We ran r2SCAN+rVV10 on Sr13Sn5Te18 in Cm and found that its density ρ is 5.16 g/cc, its ΔE vs. competing phases is 25 meV atom⁻¹ and its cohesion energy is 3.96 eV/atom.
When rock-salt SrO in Fm-3m (at 12 GPa) is calculated with PET-OMAD-S (machine-learned potential) (remark: without LO-TO splitting), the highest-frequency Γ mode without LO–TO splitting is 254 1/cm. Experiment gives SrO (Fm-3m) at ambient pressure a highest zone-centre phonon of 224.2 cm⁻¹ (TO mode).
We ran SevenNet-l3i5 (machine-learned potential) on WMoGe in I-4m2 and found that its lowest zone-centre optic mode frequency (negative when imaginary) is -88.59 1/cm.
When TmLuPdPt in F-43m is calculated with PBE, the enthalpy of formation is -1.10 eV/atom.
When ordered Zn0.5Cd0.5S0.5Te0.25Se0.25 in P-42_1m (2 + 2 superlattice) is calculated with PET-OMAD-S (machine-learned potential), the enthalpy of formation is -0.58 eV/atom.
We ran PBE on TaVC in P3m1 and found that its enthalpy of formation is -0.56 eV/atom.
We ran HSE06 on RbBi2F7 in C2 and found that its computed minimum direct band gap is 6.79 eV.
When 2H-NbSe2 in P63/mmc is calculated with r2SCAN+D4 (remark: the magnetic order is undecided), the magnetic moment per atom is 0.29 μ_B/atom.